revPBE+D3 predicts that Bi6Cu3S10I (Pnma) has a calculated band-gap energy of 0.7 eV. HSE12s predicts that PdGe (P2_13) has a calculated band-gap energy of 0.0 eV. r2SCAN+rVV10 gives TbHI2 (R3m) (remark: 4f levels left out) a calculated band-gap energy of 3.2 eV. SCAN gives Ga3BP4 (Amm2) a calculated band-gap energy of 1.1 eV. r2SCAN0 gives B4NP2As (R3m) a calculated band-gap energy of 1.7 eV. PBEsol predicts that ScHfRe3Al (P6_3mc) has a calculated band-gap energy of 0.0 eV. PBEsol+DMFT gives Cd3Mn3S2Se4 (P-3m1) (remark: not the ground state) a calculated band-gap energy of 0.3 eV. rev-vdW-DF2 gives La2AgAl7 (P-4m2) a calculated band-gap energy of 0.0 eV. HSE06 predicts that Lu3U2O10 (C2/m) has a calculated band-gap energy of 1.6 eV. HSE06 gives LiCaYS3 (C2/m) a calculated band-gap energy of 2.5 eV. DD-r2SCANH gives KLaHf2O6 (P4/mmm) (keeping the KLaTi2O6 lattice) a calculated band-gap energy of 6.1 eV. r2SCAN predicts that Cu2PtS4 (Imma) has a calculated band-gap energy of 0.0 eV. HSE06 gives Mo2Ru7Co3 (Pm) ([100], [010] shear strain component = +4.5%) a calculated band-gap energy of 0.0 eV. HSE06 gives NaCeZrS4 (Imma) a calculated band-gap energy of 1.9 eV. G0W0 from r2SCAN+U with spin-orbit coupling gives triclinic CuWO4 (lattice parameters and atomic positions from r2SCAN+U) a calculated band-gap energy of 3.6 eV. Experiment gives it a band gap of 2.3 eV. HSE06 gives MnGa2S4 (I-4) a calculated band-gap energy of 3.5 eV. Experiment gives MnGa2S4 (I-4) a band gap of 3.75 eV (single crystal, along c, spectroscopic ellipsometry). HSE06 gives Rh3Pd3Zn3InGa2 (Cmm2) (at 8 GPa) a calculated band-gap energy of 0.0 eV. HSE06 gives the (100) surface of Ta2Mo (C2/m) (12.0 Å film) a calculated band-gap energy of 0.0 eV. HSE06 predicts that monoclinic AlNbO4 has a calculated band-gap energy of 5.1 eV. DD-r2SCANH predicts that NaLi3H4Se4 (P2) has a calculated band-gap energy of 5.2 eV. HSE06 gives Y2In3UTe6 (C2/m) a calculated band-gap energy of 0.4 eV. r2SCAN+rVV10 gives KRbLaYTeS3 (Pm) a calculated band-gap energy of 2.1 eV. DD-r2SCANH with spin-orbit coupling gives Mg4TeSe2S (P-4m2) a calculated band-gap energy of 3.7 eV. CAM-B3LYP predicts that bismuthinite (Bi2S3) (+1.5% (100) biaxial strain) has a calculated band-gap energy of 4.5 eV. In experiments on unstrained Bi2S3 (orthorhombic, Pnma), the band gap is 1.3 eV.